formula & symmetry & system & method & remark & result & experiment \\
\hline
Li$_{4}$CrOsO$_{6}$ & No. 5 & - & r2SCAN+U & - & magnitude of the Cr spin magnetic moment with spin-orbit coupling 2.39 μ_B; magnitude of the Os spin magnetic moment with spin-orbit coupling 1.32 μ_B & - \\
Pt$_{5}$Au & No. 123 & - & LDA & - & ΔE$_{f}$ 0.03 eV/atom & - \\
Sr2EuMgSi2O8 & P-3 & - & r2SCAN & - & G 67 GPa; Young's modulus 167 GPa & - \\
ScZrAuZn & No. 25 & - & r2SCAN & - & orbital-resolved DOS at E$_{F}$ for Sc 3d (eV⁻¹ per Sc atom) 0.66; orbital-resolved DOS at E$_{F}$ for Zr 4d (eV⁻¹ per Zr atom) 0.85; orbital-resolved DOS at E$_{F}$ for Au 5d (eV⁻¹ per Au atom) 0.10; orbital-resolved DOS at E$_{F}$ for Zn 3d (eV⁻¹ per Zn atom) 0.010 & - \\
MnMo2Se4S2 & Cc & - & r2SCAN+rVV10 & - & average Bader volume of Mn 9.5 Å^3; average Bader volume of Mo 13.8 Å^3; average Bader volume of Se 23.8 Å^3; average Bader volume of S 22.4 Å^3 & - \\
Ag$_{3}$Au & No. 139 & - & r2SCAN & - & G 29.8 GPa; Young's modulus 82.3 GPa; Poisson ratio 0.38; mass density 12.5 g/cm3; bulk modulus of elasticity 114 GPa; universal anisotropy factor A$_{U}$ 1.2 & - \\
B2 ScPt & Pm-3m & (100) surface, ending in Sc over Pt and, on the other side, ending in Pt over Sc & r2SCAN & - & surface energy averaged over both terminations 1.93 J/m²; isotropic part of the mean tensile surface stress 0.5 N/m & - \\
Ti3AlN & Cmcm & - & r2SCAN & - & shortest Ti–N distance 2.06 Å; shortest Ti–Al distance 2.73 Å & - \\
SrPuGe & P4/nmm & - & r2SCAN & - & worst-axis ρ$_{0λ}$ 85.5 ×10⁻¹⁶ Ω m²; degree of transport spin polarisation 100 % & - \\
Mg2Ni3In3 & P63/mcm & - & r2SCAN & - & interband part of Im ε(ω) at a photon energy of 3 eV 16; interband part of Im ε(ω) at a photon energy of 5 eV 5.7 & - \\
ZnGa$_{5}$O$_{8}$ & No. 216 & - & r2SCAN & - & occupation n_3d per Zn atom 9.9; occupied Zn 3d band center relative to the Fermi level -8.65 eV; occupation n_4s per Ga atom 0.6; occupied Ga 4s band center relative to the Fermi level -9.61 eV; occupation n_4p per Ga atom 0.8; occupied Ga 4p band center relative to the Fermi level -8.09 eV & - \\
K$_{4}$Tb$_{3}$YS$_{8}$ & No. 166 & - & r2SCAN+rVV10 shifted to the HSE06 gap & - & real part of the refractive index at 589 nm with the electric field perpendicular to c 2.30; n$_{c}$(589 nm) 2.17 & - \\
BaY2MgO5 & Immm & at 300 K & r2SCAN & - & lattice thermal conductivity along the a axis 4.7 W/m-K; b-axis lattice thermal conductivity 3.9 W/m-K; c-axis lattice thermal conductivity 3.1 W/m-K & - \\
U$_{4}$RuPt & No. 1 & - & r2SCAN & - & V$_{zz}$ at the Ru nucleus 7.70 ×10²¹ V/m²; EFG asymmetry parameter η at the Ru site 0.83; absolute value of eQV_zz/h at the ruthenium nucleus 85.6 MHz; highest-frequency Ru NQR line 23.3 MHz & - \\
calcite-type vanadium borate & - & - & PBE0 & - & net magnetic moment μ 0.40 μB per atom & net moment = 0.362 μB/atom (from static magnetisation) \\
RbNa$_{2}$Sn$_{2}$Cl$_{7}$ & No. 44 & - & r2SCAN+rVV10 shifted to the HSE06 gap & - & refractive index n (λ → ∞) 2.01; optical dielectric constant 4.03; index of refraction n for 589 nm light 2.18; long-wavelength birefringence 0.100; optical birefringence at 589 nm 0.210; energy at which direct absorption first reaches 1 per micrometre 2.57 eV & - \\
Pb2MnO4 & P-421c & - & r2SCAN+U & - & hull distance 4 meV/atom; mass density 8.28 g/cm3; heat of formation with spin-orbit effects included -1.515 eV/atom & - \\
PdTe$_{2}$(0001) with a Co$_{2}$MnAl(111) overlayer & - & - & r2SCAN+rVV10 & - & ideal work of separation 3.53 J/m²; minimum interfacial distance 2.53 Å; work function of Co$_{2}$MnAl minus that of PdTe$_{2}$ -0.60 eV & - \\
PbNb3S6 & P63/mcm & - & r2SCAN+SOC & The undoped crystal's own electrons and holes change the coefficient by 10 μV/K or more up to 10²¹ per cm³ at 300 K, up to 10²¹ at 600 K and up to 10²¹ at 900 K, and the second set's often at heavier doping and lower temperature too. Those values hang on the overlap, and on giving electrons and holes the same relaxation time. r2SCAN can close a real gap. HSE06 gives these bands no gap & ratio of a-axis electrical conductivity to relaxation time at room temperature without doping 140 ×10¹⁸ per Ω m s; ratio of a-axis electrical conductivity to relaxation time at 600 K without doping 130 ×10¹⁸ per Ω m s; ratio of a-axis electrical conductivity to relaxation time at 900 K without doping 130 ×10¹⁸ per Ω m s; intrinsic electrical conductivity in the c direction divided by the relaxation time at room temperature 5.4 ×10¹⁸ per Ω m s; intrinsic electrical conductivity in the c direction divided by the relaxation time at 600 K 5.4 ×10¹⁸ per Ω m s; intrinsic electrical conductivity in the c direction divided by the relaxation time at 900 K 5.3 ×10¹⁸ per Ω m s & - \\
PdAs$_{2}$ (palladium diarsenide) & No. 15 & - & r2SCAN & - & elastic constant C$_{11}$ 95.1 GPa; elastic constant C$_{12}$ 58.6 GPa; elastic constant C$_{13}$ 78.3 GPa; elastic constant C$_{22}$ 252 GPa; elastic constant C$_{23}$ 77.0 GPa; elastic constant C$_{33}$ 173 GPa & - \\
Ba3CaFe2O9 & P-3m1 & neutral Ca-on-Fe antisite, 30-atom cell & PBEsol & - & net spin magnetic moment per cell 2.088 μ_B; highest spin moment of any atom 2.148 μ_B & - \\
La$_{6}$SiP$_{2}$Te$_{3}$ & No. 12 & - & r2SCAN+rVV10 & - & average La Bader charge 1.59 e; average Si Bader charge -1.91 e; average P Bader charge -1.84 e; average Te Bader charge -1.32 e & - \\
Zr4CoRu3 & P4/mmm & - & r2SCAN & - & orbital-resolved DOS at E$_{F}$ for Zr 4d (eV⁻¹ per Zr atom) 0.40; orbital-resolved DOS at E$_{F}$ for Co 3d (eV⁻¹ per Co atom) 0.24; orbital-resolved DOS at E$_{F}$ for Ru 4d (eV⁻¹ per Ru atom) 0.20 & - \\
Cu$_{2}$HgSnS$_{4}$ & No. 31 & free holes & HSE06+SOC & - & maximum S²σ/τ at room temperature 9.1 ×10¹⁰ W/(m K² s); maximum S²σ/τ at 600 K 28 ×10¹⁰ W/(m K² s); maximum S²σ/τ at 900 K 45 ×10¹⁰ W/(m K² s) & - \\